Simulation summary

P-6m2 NbN(10-12) on Fm-3m ScSb(100)
functional: r²SCAN+rVV10
work of separation: 3.01 J/m²
shortest distance across: 2.15 Å
contact potential: -0.13 eV

Cu6GeMoS8 (F-43m, No. 216)
functional: DFT (r2SCAN)
bulk over shear modulus: 3.31
longitudinal sound speed: 5.11 km/s
transverse sound speed: 2.37 km/s
mean sound speed: 2.67 km/s
Debye temperature: 303 K
minimum lattice thermal conductivity: 0.79 W/(m K)

C49 HfSi2 (Cmcm, No. 63)
functional: DFT (r2SCAN)
compliances at 0 K (S11): 4.89 1/TPa
compliances at 0 K (S22): 6.53 1/TPa
compliances at 0 K (S33): 4.05 1/TPa
compliances at 0 K (S12): -1.60 1/TPa
compliances at 0 K (S13): -1.16 1/TPa
compliances at 0 K (S23): -1.13 1/TPa

AsO3Sc (C2/c, No. 15)
functional: DFT (r2SCAN)
shear modulus: 46.4 GPa
Young's modulus: 117 GPa
Poisson ratio: 0.26
density: 4.08 g/cm³
hydrostatic bulk modulus: 78.3 GPa
universal anisotropy index: 0.54

Cu2MgO4 (P2/m, No. 10), temperature: 300
functional: r²SCAN+U
lattice thermal conductivity in its best direction at 300 K by the Boltzmann equation in r2SCAN+U: 62.53 W/(m K)
mean lattice thermal conductivity with one isotope of each element at 300 K by the Boltzmann equation in r2SCAN+U: 27.33 W/(m K)
share of the heat-carrying phonons' scattering that is by four-phonon collisions at 300 K by the Boltzmann equation in r2SCAN+U: 8.0 %
free path beyond which half of the heat is carried at 300 K by the Boltzmann equation in r2SCAN+U: 40.9 nm
lattice thermal conductivity along a at 300 K by the Boltzmann equation in r2SCAN+U: 7.95 W/(m K)
lattice thermal conductivity along b at 300 K by the Boltzmann equation in r2SCAN+U: 62.53 W/(m K)

BiLiMgPt (F-43m, No. 216)
functional: hybrid DFT (HSE06)
density of states within about 0.2 eV of the Fermi level: 0.159 states/eV per atom
mean Fermi velocity: 7.386 10⁵ m/s
shear modulus (Hill average): 23.27 GPa
Young's modulus (Hill average): 63.85 GPa
elastic constant C11: 97.61 GPa
elastic constant C12: 75.62 GPa

BaS3U (Imma, No. 74)
functional: r²SCAN+rVV10
calculated least direct gap: 0.40 eV

Na3S8Tb3Zr (R-3m, No. 166)
functional: DFT (r2SCAN)
electron mass (in the ab plane): 0.59 m_e
electron mass (along c): 1.8 m_e

S4Sc3 (Cmmm, No. 65)
functional: PET-MAD-S 1.6 (machine-learned potential)
shear modulus (Hill average): 54.40 GPa
Young's modulus (Hill average): 130.7 GPa
Poisson's ratio (Hill average): 0.202
longitudinal speed of sound in a polycrystal: 6.844 km/s
transverse speed of sound in a polycrystal: 4.184 km/s
elastic Debye temperature: 506.0 K

Al3Co2Ni (C2/m, No. 12), (001) biaxial strain, ε = -4.5%
functional: DFT-PBEsol
density of states within about 0.2 eV of the Fermi level: 0.462 states/eV per atom
energy relative to the unstrained cell: 44.64 meV/atom
mean in-plane stress, positive in tension: -13.90 GPa

KCo2CrCl8 (R-3)
functional: r²SCAN+U+rVV10 shifted to the HSE06 gap
onset of direct absorption at 1 per μm: 3.02 eV
calculated onset above band gap: 0.03 eV
onset of direct absorption at 10 per μm: 3.28 eV
direct absorption at 589 nm: 0.00 per μm
efficiency of an ideal solar cell 0.5 μm thick by direct absorption: 4.2 %

Ba3Mg2O9Pu (P-3m1, No. 164)
functional: DFT (r2SCAN)
spin polarisation of current: -100 %

Ba3CaMg2 (P4/mmm, No. 123)
functional: DFT (r2SCAN)
remark: metallic, and in good metals electrons carry most of the heat
electronic thermal conductivity by Wiedemann Franz at 300 K: 13 W/(m K)
bulk over shear modulus: 1.52
longitudinal sound speed: 3.00 km/s
transverse sound speed: 1.78 km/s
mean sound speed: 1.97 km/s
Debye temperature: 163 K
minimum lattice thermal conductivity: 0.28 W/(m K)

Pa2PuO6 (P-3m1)
functional: DFT (r2SCAN)
magnetisation: 0.57 T
spin polarisation at Fermi level: 100 %

CdLiO4P (I-4, No. 82)
functional: optB88-vdW
hole mass (harmonic mean over directions): 3.594 m_e

PrPt5 (P6/mmm, No. 191)
functional: DFT (r2SCAN)
elastic constant (C11): 293 GPa
elastic constant (C12): 148 GPa
elastic constant (C13): 138 GPa
elastic constant (C33): 365 GPa
elastic constant (C44): 73.9 GPa

Mo2Ni (I4/mcm), +1.6% biaxial strain in the (001) plane
functional: hybrid DFT (HSE06)
density of states within about 0.2 eV of the Fermi level: 0.691 states/eV per atom

MgCdTe2 (R3m), electrons
functional: r²SCAN + spin-orbit coupling
Seebeck coefficient at 600 K (doping 1e+18 per cm³): -339 μV/K
Seebeck coefficient at 600 K (doping 1e+19 per cm³): -158 μV/K
Seebeck coefficient at 600 K (doping 1e+20 per cm³): -50 μV/K

FeO6SbTi (P4_2nm, No. 102), at 600 kelvin
functional: r²SCAN+U
frequency below which heat is carried in 100 nm grains (50%): 108 cm-1
frequency below which heat is carried in 100 nm grains (90%): 292 cm-1

Mn3NiSn8 (P422, No. 89)
functional: MACE-MPA-0 (machine-learned potential)
remark: not the ground state
formation energy: 0.0 eV per atom

MgTiCl6 (R-3)
functional: PBEsol+DMFT
largest lasting moment of a d shell in the paramagnet: 0.000 μB
largest instantaneous moment of a d shell: 1.282 μB

F2Hg (P4_2/mnm, No. 136)
functional: hybrid DFT (HSE06)
volume: 18 Å³ per atom
experiment: F2Hg (Fm-3m): volume 14.17 Å³/atom (diffraction)

AlGaP2 (Pmm2, No. 25), neutral Ga-site vacancy (V_Ga) (site 2 of 2), cell size N_atoms = 48
functional: DFT-PBEsol
remark: doubtful: the moment doesn't fit the electron count, so bands are partly filled on this k-mesh
net spin moment of the cell: 0.667 μB
largest spin moment on one atom: 0.121 μB

BaNiCuSi (P-6m2)
functional: DFT (r2SCAN)
mean Bader basin volume (Ba): 28.6 Å³
mean Bader basin volume (Ni): 16.5 Å³
mean Bader basin volume (Cu): 16.2 Å³
mean Bader basin volume (Si): 20.5 Å³

Ti3GaO (Cmcm)
functional: DFT (LDA)
net magnetic moment: 0.0 μB per atom

Cr4InMnS8 (F-43m, No. 216)
functional: DFT (r2SCAN)
bulk modulus: 83 GPa

AsPdSr (I4_1md, No. 109)
functional: DFT (r2SCAN)
electrons per atom (filled shells, Pd 4d): 9.4
band centre from the Fermi level (filled shells, Pd 4d): -3.01 eV
electrons per atom (filled shells, As 4s): 1.7
band centre from the Fermi level (filled shells, As 4s): -10.91 eV
electrons per atom (filled shells, As 4p): 4.2
band centre from the Fermi level (filled shells, As 4p): -2.68 eV

Cl6InY (C2/m, No. 12)
functional: r²SCAN+D3(BJ)
volume: 28 Å³ per atom

MgN2O8Sn (C2/m, No. 12)
functional: DFT (r2SCAN)
remark: doubtful
hole mass (harmonic mean over directions): 1.851 m_e

Al2Ir3V (P4/mmm, No. 123)
functional: DFT (r2SCAN)
bulk modulus: 256 GPa

Cu2HgS3SnTe (Cm, No. 8), (20-1)-oriented surface, Cu2TeS termination above HgS2
functional: DFT (r2SCAN)
work function: 5.5 eV

C15 Be2Ti
functional: DFT (r2SCAN)
site moments (Ti): 0.88 μB